At the r2SCAN+rVV10 with HSE06 band edges level, the trigonal Pr2O2S (0001)/hexagonal MoTe2 (0001) heterointerface (remark: 4f levels left out) shows a valence offset (film less substrate) of -0.50 eV and a conduction offset (film less substrate) of 2.16 eV.

According to DFT (PBEsol), CaScCu2Pb2 (P-3m1, No. 164) (+1% isotropic strain within the (0001) plane) has a lowest optical phonon at the zone centre (negative if imaginary) of 61.27 cm⁻¹.

According to r2SCAN meta-GGA, nickel dioxide (R-3m, No. 166) has a shear modulus of 44 GPa and a Young's modulus of 108 GPa.

At the r2SCAN meta-GGA level, Ni3IrB2 (C2/m, No. 12) shows an elastic constant (C11) of 369 GPa, an elastic constant (C12) of 230 GPa, an elastic constant (C13) of 153 GPa, an elastic constant (C22) of 241 GPa, an elastic constant (C23) of 204 GPa and an elastic constant (C33) of 422 GPa.

At the r2SCAN meta-GGA level, Hf3Pt12Zn (P4/mmm, No. 123) shows an elastic constant (C11) of 343 GPa, an elastic constant (C12) of 191 GPa, an elastic constant (C13) of 198 GPa, an elastic constant (C33) of 341 GPa, an elastic constant (C44) of 127 GPa and an elastic constant (C66) of 124 GPa.

At the HSE06 hybrid DFT level, Hf3Rh2Pt (P4/mmm) (remark: doubtful: it includes the strain energy of another functional's geometry) shows a formation energy of -1.00 eV per atom.

According to HSE06+D3, β-indium monoselenide (+2.4% shear, axes [1-100] and [11-20]) has a computed smallest direct gap of 1.266 eV, an energy relative to the unstrained cell of 1.293 meV/atom and a shear stress of 0.566 GPa. In the lab, InSe (P63/mmc) shows a band gap of 1.34 eV (as the energy of the lowest free exciton, at 17 K, by optical absorption, on a single crystal).

At the r2SCAN meta-GGA level, LaRuGa2 (P21/m, No. 11) shows a field gradient Vzz (La) of 5.08 ×10²¹ V/m², a field gradient's asymmetry (La) of 0.96, a quadrupole coupling size (La) of 25.3 MHz, a highest NQR line (La) of 4.89 MHz, a field gradient Vzz (Ru) of 13.9 ×10²¹ V/m² and a field gradient's asymmetry (Ru) of 0.25.

At the DFT (PBEsol) level, P replacing C in BaNCOI (Pnma, No. 62) (1 in every 8 substituted) shows a substitution energy of 1.08 eV.

According to r2SCAN meta-GGA, Y2ScCuAl3Ge2 (Amm2) has a formation energy of -0.71 eV per atom.

At the r2SCAN meta-GGA level, Cs3NaPb4 (Cmcm) shows a nearest neighbours (Pb–Pb) of 3.05 Å, a nearest neighbours (Na–Pb) of 3.26 Å and a nearest neighbours (Cs–Pb) of 3.86 Å.

At the r2SCAN meta-GGA level, beta-lithium boron nitride shows a static dielectric constant of 9.6.